Computed values

Q: What does r2SCAN+U give for Sr2FeAlO6 (space group P4/mmm)?
A: The average volume per atom is 11.1 A^3/atom.

Q: What does r2SCAN+U+rVV10 give for FeMoO4Cl (space group P4/nmm)?
A: The average volume per atom is 16.1 A^3/atom.
In the lab, it shows a volume of 16.24 Å³/atom (diffraction).